DFT results

* V2Sn (space group I4/mmm, #139), (100) biaxial strain, ε = +2%: DFT (r2SCAN) lowest optical phonon at the zone centre (negative if imaginary) 167.4 cm⁻¹
* Ni3InSn2 (space group P6/mmm, #191), (0001) biaxial strain, ε = -3%: PET-OMat-S (machine-learned potential) lowest optical phonon at the zone centre (negative if imaginary) 80.82 cm⁻¹
* defect chalcopyrite zinc gallium telluride: DFT-PBEsol lowest optical phonon at the zone centre (negative if imaginary) 57.30 cm⁻¹, mean lattice thermal conductivity at 300 K 3.866 W/(m K), lattice thermal conductivity across the c axis at 300 K 3.663 W/(m K), lattice thermal conductivity along the c axis at 300 K 4.274 W/(m K), mean lattice thermal conductivity at 300 K with a single isotope of each element 3.948 W/(m K)
* Co4PtNi (space group P6/mmm, #191), at p = 9 GPa: EAM (force field) lowest optical phonon at the zone centre (negative if imaginary) -100.8 cm⁻¹
* Ta5Mo (space group C2/m, #12), cell parameters taken from V5Mo: DFT (r2SCAN) lowest optical phonon at the zone centre (negative if imaginary) 140.7 cm⁻¹
* In2Ga4NP4As (space group P1, #1): DFT (r2SCAN) lowest optical phonon at the zone centre (negative if imaginary) 68.73 cm⁻¹
* AuCdAs (space group P3m1, #156): DFT-PBEsol lowest optical phonon at the zone centre (negative if imaginary) 97.31 cm⁻¹
* GaAlSb2 (space group Pmc21, #26): DFT-PBEsol lowest optical phonon at the zone centre (negative if imaginary) 37.89 cm⁻¹, mean lattice thermal conductivity at 300 K 26.77 W/(m K), mean lattice thermal conductivity at 300 K with a single isotope of each element 27.28 W/(m K)
* HfTeSe (space group C2/m, #12), at p = 4 GPa: r2SCAN+D3(BJ) lowest optical phonon at the zone centre (negative if imaginary) 63.52 cm⁻¹
* Au4B4TeSSe6 (space group P1): PET-OMAD-S (machine-learned potential) lowest optical phonon at the zone centre (negative if imaginary) 29.99 cm⁻¹
* L12 trinickel silicide: DFT (LDA) lowest optical phonon at the zone centre (negative if imaginary) 212.2 cm⁻¹
* RbHS (rubidium hydrosulfide) (space group Cmcm, #63), (001) biaxial strain, ε = -2%: DFT-PBEsol lowest optical phonon at the zone centre (negative if imaginary) 48.99 cm⁻¹, mean electronic relative permittivity 3.053, long-wavelength refractive index (mean over directions) 1.747
* InAlB2As4 (space group Pmm2, #25): PET-OMat-S (machine-learned potential) lowest optical phonon at the zone centre (negative if imaginary) 67.87 cm⁻¹, mean lattice thermal conductivity at 300 K 16.44 W/(m K), mean lattice thermal conductivity at 300 K with a single isotope of each element 16.70 W/(m K)
* BaPd2Al (space group Pmmn, #59): DFT-PBEsol lowest optical phonon at the zone centre (negative if imaginary) 57.89 cm⁻¹, electron-phonon coupling constant λ 0.235, electrons' mean free path at 300 K 12.31 nm
* D022 vanadium trialuminide (space group I4/mmm, #139), (110) biaxial strain, ε = +0.5%: MACE-MPA-0 (machine-learned potential) lowest optical phonon at the zone centre (negative if imaginary) 192.1 cm⁻¹
* CuBiS2 (space group Pnma, #62): DFT (r2SCAN) lowest optical phonon at the zone centre (negative if imaginary) 26.52 cm⁻¹, mean lattice thermal conductivity at 300 K 2.836 W/(m K), mean lattice thermal conductivity at 300 K with a single isotope of each element 2.840 W/(m K) [measured: thermal conductivity = 0.5 W/(m K) (300 K)]
* CoCuPd8 (space group Cmmm, #65): DFT (r2SCAN) lowest optical phonon at the zone centre (negative if imaginary) 84.77 cm⁻¹
* NaAlSnO4 (space group I-4, #82): DFT-PBEsol lowest optical phonon at the zone centre (negative if imaginary) 136.4 cm⁻¹
* SnC2N4 (space group Pn-3m, #224): DFT (r2SCAN) lowest optical phonon at the zone centre (negative if imaginary) -143.2 cm⁻¹
* ZrPt2S2Te4 (space group P3m1, #156), (0001) biaxial strain, ε = +1.5%: rVV10 lowest optical phonon at the zone centre (negative if imaginary) 24.84 cm⁻¹
* Sn3Si2Ge (space group Imm2), -1% biaxial strain in the (001) plane: GFN1-xTB (tight binding) lowest optical phonon at the zone centre (negative if imaginary) 22.09 cm⁻¹
* LiNbO2 (lithium niobite) (space group P63/mmc, #194), (10-10) biaxial strain, ε = -2%: hybrid DFT (HSE06) lowest optical phonon at the zone centre (negative if imaginary) 76.55 cm⁻¹
* Nb3SeTe8 (space group C2/m), +3.38% shear strain between [100] and [010]: rVV10 lowest optical phonon at the zone centre (negative if imaginary) -31.68 cm⁻¹
* Ba3Si5 (space group P-62m): hybrid DFT (HSE06) lowest optical phonon at the zone centre (negative if imaginary) 85.06 cm⁻¹
* CaZnBi (space group I4/mmm, #139): PET-OMAD-S (machine-learned potential) lowest optical phonon at the zone centre (negative if imaginary) -37.06 cm⁻¹
* NiGaO3 (space group P63/mmc, #194): hybrid DFT (HSE06) (remark: doubtful: the run may have ended in a false, metastable or unconverged electronic or spin state) lowest optical phonon at the zone centre (negative if imaginary) -1231 cm⁻¹
* Ni2Ru3 (space group R-3m, #166): DFT (r2SCAN) lowest optical phonon at the zone centre (negative if imaginary) 79.75 cm⁻¹
* Rb2SrCdAs2 (space group P-4m2, #115): DFT (LDA) lowest optical phonon at the zone centre (negative if imaginary) 56.90 cm⁻¹
* TiRu2Ni (space group P4/mmm, #123): MACE-MPA-0 (machine-learned potential) lowest optical phonon at the zone centre (negative if imaginary) 97.79 cm⁻¹
* NiAs-type ScTe (space group P63/mmc), +2% uniaxial strain along [1-100], other dimensions held: DFT (LDA) lowest optical phonon at the zone centre (negative if imaginary) 121.0 cm⁻¹
* Sn3S5Te (space group Cm, #8), cell parameters taken from W3S5Te: rVV10 lowest optical phonon at the zone centre (negative if imaginary) -57.99 cm⁻¹
* CsKAsH (space group P3m1), on the lattice of CsKPH: DFT (LDA) (remark: doubtful: it relaxed to a cell whose proportions differ from the given one's by over 8%) lowest optical phonon at the zone centre (negative if imaginary) 67.42 cm⁻¹